First-principles data

HSE06+D3 run on triclinic C₁₈H₁₂N₄ in P-1, (001) plane strained biaxially by -1.5% finished: lattice constant a = 6.318 Å, lattice constant b = 7.377 Å, lattice constant c = 8.287 Å, density = 1.294 g/cm³, mean distance to the nearest neighbour = 1.139 Å, shortest distance from H to its first shell of neighbours = 1.081 Å [measured: C18H12N4 (P-1): a = 6.389, b = 7.608, c = 8.311 Å (single crystal, 295 K, single-crystal X-ray diffraction, on the paper's own axes)]
vdW-DF3-opt2 run on TaFe2 in P63/mmc finished: lattice constant a = 4.721 Å, lattice constant c = 7.783 Å [measured: a = 4.827, c = 7.838 Å (C14, 298 K)]
r2SCAN run on tetragonal Rb₂NiCl₅ in I4mm, barium on the rubidium site, 1 of 8 replaced finished: lattice constant a = 7.101 Å, lattice constant c = 9.331 Å, mean distance from the doped site to its 10 nearest neighbours = 3.302 Å, change in volume per atom = -0.435 %
AM05 run on 2D layered perovskite Cs₃Sb₂I₉ finished: lattice constant a = 8.578 Å, lattice constant c = 10.532 Å [measured: a = 8.435, c = 10.39 Å (diffraction)]
r²SCAN+rVV10 run on Pb2ZnO2Cl2 in C2/m finished: lattice constant a = 11.50 Å, lattice constant b = 3.790 Å, lattice constant c = 7.483 Å, density = 6.989 g/cm³, mean distance to the nearest neighbour = 2.246 Å, β of the conventional cell = 121.9 °
r²SCAN+D3(BJ) run on triclinic Bi₃SbS₄Br₄ in P1, (100) plane strained biaxially by -1.2% finished: lattice constant a = 6.421 Å, lattice constant b = 7.229 Å, lattice constant c = 7.884 Å, density = 6.013 g/cm³, mean distance to the nearest neighbour = 2.716 Å, shortest distance from Sb to its first shell of neighbours = 2.477 Å
r²SCAN+rVV10 run on orthorhombic SnTe in Pnma, under an applied pressure of 2 GPa finished: lattice constant a = 12.00 Å, lattice constant b = 4.375 Å, lattice constant c = 4.593 Å, density = 6.785 g/cm³, mean distance to the nearest neighbour = 2.930 Å, shortest distance from Sn to its first shell of neighbours = 2.930 Å [measured: SnTe (Fm-3m) at ambient pressure: density 6.45 g/cm³ (298 K)]
r²SCAN+rVV10 run on Ir2TeSeF2 in P3m1, P3m1 order with 50% unlike pairs finished: lattice constant a = 3.576 Å, lattice constant c = 9.499 Å, density = 9.929 g/cm³, mean distance to the nearest neighbour = 2.386 Å
vdW-DF2 run on BaAl4Se7 in Pc finished: lattice constant a = 7.883 Å, lattice constant b = 6.753 Å, lattice constant c = 15.220 Å, cell angle β = 121.02 degrees
r2SCAN run on rhombohedral La₂NiVO₆ in R-3, under an applied pressure of 1.5 GPa finished: lattice constant a = 5.530 Å, lattice constant c = 13.27 Å, density = 6.855 g/cm³, mean distance to the nearest neighbour = 2.027 Å, shortest distance from O to its first shell of neighbours = 1.919 Å, longest distance from O to its first shell of neighbours = 2.032 Å
rVV10 run on beta-Ba₂TiO₄ finished: lattice constant a = 6.186 Å, lattice constant b = 7.724 Å, lattice constant c = 11.922 Å, cell angle β = 117.50 degrees
PBEsol run on tetragonal U₂PtC₂ in I4/mmm, strontium on the uranium site, 1 of 10 replaced finished: lattice constant a = 3.495 Å, lattice constant c = 12.45 Å, mean distance from the doped site to its 5 nearest neighbours = 2.665 Å, change in volume per atom = 1.431 %
r²SCAN+rVV10 run on monoclinic ordered Zr₀.₅Ti₀.₅Se₂ in P2/m, tungsten on the zirconium site, 1 of 4 replaced finished: lattice constant a = 6.139 Å, lattice constant b = 3.609 Å, lattice constant c = 6.249 Å, mean distance from the doped site to its 6 nearest neighbours = 2.554 Å, change in volume per atom = -3.200 %
r²SCANh run on orthorhombic PbHfO₃ in Pbam finished: lattice constant a = 5.863 Å, lattice constant b = 11.719 Å, lattice constant c = 8.174 Å [measured: a = 5.84, b = 11.706, c = 8.175 Å (powder neutron diffraction, on the paper's own axes)]
r2SCAN run on orthorhombic SrMgH₄ in Cmc2₁, potassium on the strontium site, x_K = 12.5% finished: lattice constant a = 3.978 Å, lattice constant b = 13.44 Å, lattice constant c = 5.566 Å, mean distance from the doped site to its 10 nearest neighbours = 2.763 Å, change in volume per atom = 0.036 %
optB88-vdW run on cubic Mg₂Pb in Fm-3m finished: lattice constant a = 6.882 Å [measured: a = 6.836 Å (300 K)]